Simulation summary

[r²SCAN] tetragonal ordered Mg₀.₅Zn₀.₅BeS₂ (space group P-42m, no. 111): mean atomic volume = 17.6 Å3/atom
[r²SCAN] Pu3CSb (space group Pm-3m): mean atomic volume = 23.9 Å3/atom
[r²SCAN+rVV10] monoclinic Cs₃ErPm₂Te₆ (space group C2/m, no. 12): mean atomic volume = 39.7 Å3/atom
[HSE06] RuPtZnAl (space group F-43m): mean atomic volume = 13.5 Å3/atom
[r²SCAN+SOC] Sr3AuN (space group Pm-3m): mean atomic volume = 27.3 Å3/atom
[r²SCAN+rVV10] Tl3HgNp3S8 (space group P-1): mean atomic volume = 27.5 Å3/atom
[r²SCAN] As2TeSe2 (space group C2/m): mean atomic volume = 27.6 Å3/atom
[PET-OMat-S (machine-learned potential)] tetragonal AuCoCu₂In₈ (space group I4/mmm, no. 139): mean atomic volume = 21.9 Å3/atom
[r²SCAN+rVV10] monoclinic C₄H₁₄Na₂O₉S₄ (space group Pc, no. 7): mean atomic volume = 10.2 Å3/atom [observed: volume = 10.60 Å³/atom (150 K, diffraction)]
[rVV10] trigonal Mo₂PtS₁₀Sn₂ (space group P-3m1, no. 164): mean atomic volume = 20.7 Å3/atom
[r²SCAN] hexagonal GdInO₃: mean atomic volume = 14.4 Å3/atom [observed: volume = 14.27 Å³/atom (273 K, diffraction)]
[r²SCAN+U] triclinic Li₈Mn₂O₁₁Pa₂ (space group P1, no. 1): mean atomic volume = 11.1 Å3/atom
[r²SCAN+rVV10] monoclinic MnSb₂Se₅ (space group P2₁/m, no. 11): mean atomic volume = 25.8 Å3/atom
[r²SCAN] monoclinic NbSe₄Ta₂ (space group C2/m, no. 12): mean atomic volume = 20.2 Å3/atom
[LAK] α-PtTi: mean atomic volume = 15.9 Å3/atom [observed: PtTi (Pm-3m): volume = 16.26 Å³/atom (diffraction)]
[r²SCAN] monoclinic Se₃Ta₂ (space group P2₁/m, no. 11), -2% (010) biaxial strain: mean atomic volume = 19.8 Å3/atom
[r²SCAN+rVV10] rhombohedral HfPbS₃ (space group R3c, no. 161): mean atomic volume = 23.6 Å3/atom [observed: HfPbS3 (Pnma): volume = 23.40 Å³/atom (diffraction)]
[rev-vdW-DF2] trigonal BiSb₅Se₆Te₃ (space group P3m1, no. 156): mean atomic volume = 29.2 Å3/atom
[r²SCAN+U] cubic Ir₂Mo₃O₁₂ (space group Ia-3d, no. 230): mean atomic volume = 15.5 Å3/atom
[r²SCAN+rVV10] rhombohedral NdRbSSe (space group R3m, no. 160): mean atomic volume = 30.6 Å3/atom
[r²SCAN+rVV10] TaPtSi (space group Pnma): mean atomic volume = 15.0 Å3/atom
[MACE-MPA-0 (machine-learned potential)] rhombohedral F₆FeV (space group R-3, no. 148), -1% (0001) biaxial strain: mean atomic volume = 14.7 Å3/atom
[r²SCAN] orthorhombic Ag₄Ga₂Y (space group Cmmm, no. 65): mean atomic volume = 18.9 Å3/atom
[r²SCAN+rVV10] triclinic C₁₇H₁₈N₂S₂ (space group P-1, no. 2): mean atomic volume = 9.8 Å3/atom
[rSCAN] trigonal AlAs₃In₂ (space group P-3m1, no. 164): mean atomic volume = 21.4 Å3/atom
[r²SCAN] monoclinic NiPdZn₄ (space group C2/m, no. 12): mean atomic volume = 13.1 Å3/atom
[PBEsol] cubic ordered PtGe₀.₅Si₀.₅ (space group Fm-3m, no. 225): mean atomic volume = 14.8 Å3/atom
[r²SCAN] Rb3AgHg2F9 (space group P-3m1): mean atomic volume = 18.0 Å3/atom
[PBEsol] monoclinic Co₃Fe₂Mn₄ (space group C2/m, no. 12) (remark: doubtful): mean atomic volume = 10.1 Å3/atom
[HSEsol] triclinic InMg₈Se₃Te₆ (space group P1, no. 1): mean atomic volume = 30.8 Å3/atom
[PBEsol+D3] orthorhombic ordered RbKCdSn₀.₅Si₀.₅ (space group Amm2, no. 38): mean atomic volume = 35.1 Å3/atom
[r²SCAN+rVV10] triclinic C₆H₁₀O₃N₂·H₂O (space group P1, no. 1): mean atomic volume = 7.8 Å3/atom